Calculated properties

Formula, Symmetry, Case, Method, Remark, Result, measured
Pd3Pb2Se2, R-3m, -, r²SCAN, -, bare conduction-electron plasma energy E_p 2.09 eV; lowest plasmon excitation energy 14.25 eV; α_s (opaque sample) 50 %; visible light transmission (VLT) through a 10 nm film 26 %; hyperbolic spectral bandwidth Δ(ħω) 0.00 eV; average interband ε₂ between 800 and 2500 nm 26, -
SnAlV6, Pm-3, -, HISS, -, spin polarization near the Fermi level -42.68 %; largest local magnetic moment (spin contribution) 0.386 μB, -
NpCs3Br6, P21/c, 237Np Mössbauer spectroscopy, r²SCAN, -, isomeric shift of Np referred to NpAl2 29 mm/s, -
TaTi3Hf2N6, C2/m, -, r²SCAN, -, real permittivity ε′ at 633 nm -14; imaginary dielectric function ε_2(633 nm) 4.0, -
CaFe2O4-type strontium yttrium oxide, -, -, r²SCAN, -, computed E_g^dir 4.29 eV, band gap 6.1 eV (vacuum-ultraviolet reflectance)
SnGa6Mg, P4/mmm, -, r²SCAN, -, volume-specific absorption cross-section σ_abs/V of a small sphere in H₂O (400–700 nm) 2.8 μm²/μm³; volume-specific absorption cross-section σ_abs/V of a small sphere in H₂O (700–1350 nm) 0.84 μm²/μm³, -
K2SnS3, P-1, -, r²SCAN+rVV10, -, E_above_hull 0.0 meV/atom; cohesion energy 3.53 eV per atom; crystallographic density D_x 2.78 g cm⁻³; formation energy per atom including spin-orbit coupling -1.101 eV per atom, -
ordered Ga0.125Al0.875N, Cm, -, r²SCAN, signs depend on the cell's orientation, r42 -0.09 pm/V; r33 0.07 pm/V; r13 0.00 pm/V; r51 0.00 pm/V, -
Ga4SrO7, C2/c, electrons as charge carriers, HSE06 + spin-orbit coupling, -, S at carrier concentration 1e+18 cm⁻³ and T = 600 K -457 μV/K; S at carrier concentration 1e+19 cm⁻³ and T = 600 K -263 μV/K; S at carrier concentration 1e+20 cm⁻³ and T = 600 K -99 μV/K, -
cubic nickel diphosphide(110), Pa-3, P termination above Ni2P2, r²SCAN, -, surface formation energy 1.5 J m-2, -
MoCa2BaN4, Pmn21, -, r²SCAN, -, hole effective mass along a 0.96 m_e; m_h* (∥ c) 4.3 m_e; hole mass along the b-axis 10 m_e, -
C16H8Cl2N6NiO4, P-1, -, r²SCAN+rVV10 shifted to the HSE06 gap, -, "n (λ = 589 nm, E at 28° to a) 1.68; refractive index at 589 nm for light polarized at 28° to b 2.19; refractive index n for 589 nm light polarised at 8° to the c axis 2.37", -
PtAsP, P213, -, r²SCAN + spin-orbit coupling, "The undoped crystal's own electrons and holes change the coefficient by 10 μV/K or more up to 10¹⁸ per cm³ at 900 K, and the second set's often at heavier doping and lower temperature too. Those values hang on the gap, and on giving electrons and holes the same relaxation time. r2SCAN usually makes a gap too narrow. HSE06 gives these bands a gap of 1.10 eV", intrinsic Seebeck coefficient at 600 K 83 μV/K; intrinsic Seebeck coefficient at 900 K 136 μV/K, -
Zr3Mg4N7, R3, -, r²SCAN, -, "ρ_ph(300 K) along the best-conducting direction (r2SCAN) 63.16 uOhm cm; ρ_max/ρ_min over crystal directions in r2SCAN 1.03; phonon-limited resistivity at 77 K from the Ziman formula (r2SCAN) 3.55 uOhm cm; relative temperature coefficient of the electron-phonon resistivity, d(ln ρ)/dT, at 300 K 0.476 % per K; electron transport lifetime τ_tr at 300 K (Drude model, r2SCAN) 18.6 fs; plasma energy ħω_p (r2SCAN) 2.03 eV", -
CaSiP2O8, C2/m, -, r²SCAN, -, E_above_hull 17 meV/atom; cohesion energy 5.81 eV per atom; crystallographic density D_x 3.25 g cm⁻³, -
ZnGeTeO6, P-31c, -, HSE06, -, computed E_g^dir 4.09 eV; computed band gap with SOC 3.95 eV; computed minimum direct band gap with spin-orbit coupling 4.10 eV, -
orthorhombic tungsten diphosphide, -, -1% biaxial strain in the (001) plane, WC, -, density of states within about 0.2 eV of the Fermi energy 0.172 states/eV per atom, -
TiGe, P-6m2, -, HSE06, -, min. optical phonon freq. at Γ (imag. as negative) -52.83 cm-1, -
Ag(001) on PbF2(111) (fluorite structure), -, -, r²SCAN+rVV10 with HSE06 band edges, -, Schottky barrier to the conduction band 2.03 eV, -
Ni2YBaP2, P-3m1, -, r²SCAN, -, real permittivity ε′ at 633 nm -0.97; imaginary dielectric function ε_2(633 nm) 9.0, -
CoCs3Br5, I4/mcm, -, r²SCAN+U+rVV10, -, E_above_hull 0.0 meV/atom; crystallographic density D_x 4.19 g cm⁻³, -
BaBr3, P21/m, -, r²SCAN+rVV10, -, α_s (opaque sample) 63 %; hyperbolic spectral bandwidth Δ(ħω) 3.07 eV; average interband ε₂ between 800 and 2500 nm 0.00, -
CsPuCl6, C2/m, -, r²SCAN+rVV10, -, absolute local spin moment on Pu including SOC 2.94 μB, -
LaLiOS, P4/nmm, -, r²SCAN, -, average Bader volume per Li atom 3.4 Å3; average Bader volume per La atom 19.8 Å3; average Bader volume per O atom 13.1 Å3; average Bader volume per S atom 34.2 Å3, -
Mg8Sn, I4/mmm, -, r²SCAN, -, hyperbolic spectral bandwidth Δ(ħω) 0.00 eV; average interband ε₂ between 800 and 2500 nm 59, -
C17H17ClO4, P-1, -, r²SCAN+rVV10, -, a-axis electron effective mass 1.3 m_e, -
BaRh2GaGe, I4mm, "(101) surface, ending in half a plane of Ba over Rh and Ga", r²SCAN, -, work function 2.5 eV, -
AgCdF3, R3c, -, r²SCAN, -, incompressibility 63 GPa, -
Ag5Sn2, P-1, -, PET-MAD-S 1.6 (machine-learned potential), -, Hill shear modulus 13.91 GPa; E_VRH 39.17 GPa; isotropic Poisson ratio (VRH) 0.408; aggregate compressional wave velocity V_P 3.075 km/s; polycrystalline transverse sound velocity 1.212 km/s; elastic Debye temperature θ_D 152.0 K, -
Pa2ScNiS5, Cmc21, -, r²SCAN, -, average Bader volume per Ni atom 11.8 Å3; average Bader volume per Sc atom 10.2 Å3; average Bader volume per Pa atom 19.3 Å3; average Bader volume per S atom 21.5 Å3, -
Ga3RuSc3, C2/m, -, r²SCAN, -, volume 19 A^3/atom, -
2H-copper scandium oxide, P63/mmc, point defect H_i, r²SCAN with HSE06 band edges, -, (1+/0) defect level above the top of the valence band 1.24 eV; (1+/0) defect level below the bottom of the conduction band 2.43 eV; (0/1-) defect level above the top of the valence band 2.08 eV; (0/1-) defect level below the bottom of the conduction band 1.59 eV, -